Computed values

## Sn₂Ga₄FeSc₂ (I4/mmm, no. 139)
PBEsol+DMFT results
Sommerfeld coefficient γ: 6.219 mJ/(mol K²)

## GaVHf (Imma, no. 74)
PBEsol+DMFT results
Sommerfeld coefficient γ: 8.400 mJ/(mol K²)

## TiW₄TaN₆ (P-6m2, no. 187)
PBEsol+DMFT results
Sommerfeld coefficient γ: 11.82 mJ/(mol K²)

## FeRuZrSc(110) surface (F-43m, no. 216), 4.5 Å thick film
PBEsol+DMFT results
Sommerfeld coefficient γ: 52.60 mJ/(mol K²)

## CoNi₄Nb (F-43m, no. 216)
PBEsol+DMFT results
Sommerfeld coefficient γ: 132.30 mJ/(mol K²)

## CrIr3 (Pm-3m)
PBEsol+DMFT results
Sommerfeld coefficient γ: 16.192 mJ/(mol K²)

## Ag₃Pd₂Ni₃ (C2, no. 5)
PBEsol+DMFT results
Sommerfeld coefficient γ: 128.48 mJ/(mol K²)

## RuIr2Co, (100) film, about 8 Å thick ({110} on the underlying tetragonal axes)
PBEsol+DMFT results
Sommerfeld coefficient γ: 23.260 mJ/(mol K²)

## Ru2Rh2Co3 (Cm)
PBEsol+DMFT results
Sommerfeld coefficient γ: 60.263 mJ/(mol K²)

## NbTiSc₂Ge₂ (P-4m2, no. 115)
PBEsol+DMFT results
Sommerfeld coefficient γ: 14.592 mJ/(mol K²)

## Ir₆VTi (P-6m2, no. 187), under an applied pressure of 10 GPa
PBEsol+DMFT results
Sommerfeld coefficient γ: 10.392 mJ/(mol K²)

## PdAgCo₂ (P2₁/m, no. 11)
PBEsol+DMFT results
Sommerfeld coefficient γ: 100.32 mJ/(mol K²)

## L10 PtV
PBEsol+DMFT results
Sommerfeld coefficient γ: 4.638 mJ/(mol K²)

## Co₃Cr(111) surface (Pm-3m, no. 221), 8.0 Å thick film
PBEsol+DMFT results
Sommerfeld coefficient γ: 22.980 mJ/(mol K²)

## In₂NiAgAu₂ (C2, no. 5), (010) plane strained biaxially by +3%
PBEsol+DMFT results
Sommerfeld coefficient γ: 8.214 mJ/(mol K²)

## Hf₂MoSe₃Te₃ (P3m1, no. 156)
PBEsol+DMFT results
Sommerfeld coefficient γ: 6.156 mJ/(mol K²)

## cubic Laves phase Co₂Y
PBEsol+DMFT results
Sommerfeld coefficient γ: 11.886 mJ/(mol K²)
measured: Sommerfeld coefficient 36.3 mJ/(mol K²)

## Cu₃Ti₂Mg (P4/mmm, no. 123), in the MgTi₂Pd₃ lattice
PBEsol+DMFT results
Sommerfeld coefficient γ: 20.436 mJ/(mol K²)

## NiCoS2 (P-4m2), +0.5% uniaxial strain along [100]
PBEsol+DMFT results
Sommerfeld coefficient γ: 15.616 mJ/(mol K²)

## molybdenum oxydibromide (MoOBr₂) (C2/m, no. 12), under an applied pressure of 6 GPa
PBEsol+DMFT results
Sommerfeld coefficient γ: 4.584 mJ/(mol K²)

## Co₄MoTa (P-3m1, no. 164)
PBEsol+DMFT results
Sommerfeld coefficient γ: 40.578 mJ/(mol K²)

## PtCoAs (F-43m, no. 216), in the CoNiAs lattice
PBEsol+DMFT results
Sommerfeld coefficient γ: 6.057 mJ/(mol K²)

## Ba2WMoO6 (Fm-3m), at 10 GPa
PBEsol+DMFT results
Sommerfeld coefficient γ: 23.85 mJ/(mol K²)

## CuAg₃Co₃Ni (P-4m2, no. 115)
PBEsol+DMFT results
Sommerfeld coefficient γ: 211.36 mJ/(mol K²)

## CoMo3 (C2/m)
PBEsol+DMFT results
Sommerfeld coefficient γ: 24.548 mJ/(mol K²)

## Pd₂AgCo₃Sb₆ (R-3, no. 148)
PBEsol+DMFT results
Sommerfeld coefficient γ: 26.57 mJ/(mol K²)

## RhLiTe₂ (P-3m1, no. 164)
PBEsol+DMFT results
Sommerfeld coefficient γ: 2.588 mJ/(mol K²)

## Cr8Al3C (P422)
PBEsol+DMFT results
Sommerfeld coefficient γ: 33.78 mJ/(mol K²)

## Fe₂BaSb₂ (I4/mmm, no. 139)
PBEsol+DMFT results
remark: not the ground state
Sommerfeld coefficient γ: 27.005 mJ/(mol K²)

## Ni₃Ge₂(0001) surface (R-3m, no. 166), 6.1 Å thick film
PBEsol+DMFT results
Sommerfeld coefficient γ: 11.785 mJ/(mol K²)

## V₄N (Pm-3m, no. 221)
PBEsol+DMFT results
Sommerfeld coefficient γ: 21.385 mJ/(mol K²)

## Co3Ag2Al (C2/m)
PBEsol+DMFT results
Sommerfeld coefficient γ: 107.58 mJ/(mol K²)